Calculated properties

Q: What does r2SCAN meta-GGA give for ZnInGa3 (space group Cm, No. 8)?
A: The ΔEf is 0.05 eV atom⁻¹.

Task: estimate the r2SCAN meta-GGA result for HfCuGeAs (space group P4/nmm, No. 129).
Answer: ΔEf -0.56 eV atom⁻¹

Q: What does r2SCAN meta-GGA give for La2Co2Sn (space group C2/c, No. 15)?
A: The ΔEf is -0.29 eV atom⁻¹.

Q: What does rVV10 give for Mg2VI6 (space group P-31m, No. 162)?
A: The ΔEf is -1.20 eV atom⁻¹.

Q: What does r2SCAN meta-GGA give for MgAg4Zn2 (space group I4/mmm, No. 139)?
A: The ΔEf is -0.02 eV atom⁻¹.

Task: estimate the HSE06 hybrid DFT result for CuIn4Sb4S (space group R3m, No. 160).
Answer: ΔEf -0.13 eV atom⁻¹

Task: estimate the r2SCAN+U result for NaNi2AtO6 (space group R3, No. 146).
Answer: ΔEf -0.93 eV atom⁻¹

Q: What does r2SCAN0 give for BaMgH3Br (space group Pnma, No. 62)?
A: The ΔEf is -0.96 eV atom⁻¹.

Q: What does r2SCAN meta-GGA give for SrCoZn3 (space group Pm-3m, No. 221)?
A: The ΔEf is -0.08 eV atom⁻¹.

Task: estimate the r2SCAN meta-GGA result for AgMg(SO4)2 (space group C2/m, No. 12).
Answer: ΔEf -1.57 eV atom⁻¹

Task: estimate the DFT (PBE) result for Bi2O2Se (space group I4/mmm).
Answer: ΔEf -0.95 eV atom⁻¹
Experimentally, Bi2O2Se (I4/mmm) has a formation enthalpy of -438 kJ/mol (at 298 K, from decomposition pressures).

Task: estimate the r2SCAN+rVV10 result for elpasolite Cs2LiGdBr6.
Answer: ΔEf -2.08 eV atom⁻¹